{"formula": "InSb", "sg": "Pmmn", "xc": "GGA-PBEsol", "D(E) averaged from about 0.2 eV below to about 0.2 eV above E_F [states/eV per atom]": 0.382, "average electron speed at the Fermi level [10⁵ m/s]": 12.09}
{"formula": "TaTiSi2", "sg": "R-3m", "xc": "r²SCAN", "D(E) averaged from about 0.2 eV below to about 0.2 eV above E_F [states/eV per atom]": 0.559, "average electron speed at the Fermi level [10⁵ m/s]": 4.391, "G_VRH [GPa]": 53.41, "VRH-averaged elastic modulus E [GPa]": 142.1, "elastic tensor component C11 [GPa]": 210.5, "elastic tensor component C12 [GPa]": 85.95}
{"formula": "CdTi2", "sg": "I4/mmm", "case": "+1.6% biaxial strain in the (001) plane", "xc": "r²SCAN", "D(E) averaged from about 0.2 eV below to about 0.2 eV above E_F [states/eV per atom]": 0.586, "average electron speed at the Fermi level [10⁵ m/s]": 2.751, "ħω_p (directional average) [eV]": 2.917, "bare in-plane plasma frequency ω_p,ab [eV]": 2.932, "Drude plasma energy ħω_p along the c axis [eV]": 2.886, "orientationally averaged ρλ figure of merit [10⁻¹⁶ Ω m²]": 20.86}
{"formula": "VNb2C", "sg": "P63/mmc", "xc": "MS2", "remark": "not the ground state", "D(E) averaged from about 0.2 eV below to about 0.2 eV above E_F [states/eV per atom]": 0.626, "spin polarization near E_F [%]": 27.60, "max. atomic spin moment m_s [μ_B]": 1.543}
{"formula": "NiSe", "sg": "P4/nmm", "xc": "DFT-LDA", "D(E) averaged from about 0.2 eV below to about 0.2 eV above E_F [states/eV per atom]": 1.130, "average electron speed at the Fermi level [10⁵ m/s]": 3.022}
{"formula": "NbMo3", "sg": "P4/mmm", "xc": "DFT-LDA", "D(E) averaged from about 0.2 eV below to about 0.2 eV above E_F [states/eV per atom]": 0.515, "average electron speed at the Fermi level [10⁵ m/s]": 7.289}
{"formula": "Cu3Pt", "sg": "Pm-3m", "xc": "GGA-PBE", "remark": "doubtful", "D(E) averaged from about 0.2 eV below to about 0.2 eV above E_F [states/eV per atom]": 0.458, "average electron speed at the Fermi level [10⁵ m/s]": 5.215}
{"formula": "NiCoMo2", "sg": "Pmmm", "xc": "r²SCAN", "D(E) averaged from about 0.2 eV below to about 0.2 eV above E_F [states/eV per atom]": 0.747, "average electron speed at the Fermi level [10⁵ m/s]": 3.571, "ħω_p (directional average) [eV]": 5.790, "orientationally averaged ρλ figure of merit [10⁻¹⁶ Ω m²]": 8.573}
{"formula": "LiAg", "sg": "I41/amd", "case": "on the lattice of AgAl", "xc": "GGA-PBEsol", "D(E) averaged from about 0.2 eV below to about 0.2 eV above E_F [states/eV per atom]": 0.329, "average electron speed at the Fermi level [10⁵ m/s]": 8.685, "ħω_p (directional average) [eV]": 6.690, "bare in-plane plasma frequency ω_p,ab [eV]": 6.107, "Drude plasma energy ħω_p along the c axis [eV]": 7.725, "orientationally averaged ρλ figure of merit [10⁻¹⁶ Ω m²]": 10.68}
{"formula": "SnNi3", "sg": "P63/mmc", "xc": "GGA-PBEsol", "remark": "doubtful", "D(E) averaged from about 0.2 eV below to about 0.2 eV above E_F [states/eV per atom]": 0.588}
{"formula": "LaCo2B2", "sg": "I4/mmm", "case": "+3% uniaxial strain along [001]", "xc": "DFT-LDA", "D(E) averaged from about 0.2 eV below to about 0.2 eV above E_F [states/eV per atom]": 0.451}
{"formula": "θ-CuAl2", "case": "at 6 GPa", "xc": "GGA-PBEsol", "D(E) averaged from about 0.2 eV below to about 0.2 eV above E_F [states/eV per atom]": 0.325, "G_VRH [GPa]": 50.49, "VRH-averaged elastic modulus E [GPa]": 134.6, "elastic tensor component C11 [GPa]": 215.8, "elastic tensor component C12 [GPa]": 103.8, "elastic tensor component C13 [GPa]": 84.61, "experiment": "CuAl2 (I4/mcm) at ambient pressure: shear modulus = 41.4 GPa (4.2 K, ultrasonic pulse-echo), Young's modulus = 110 GPa"}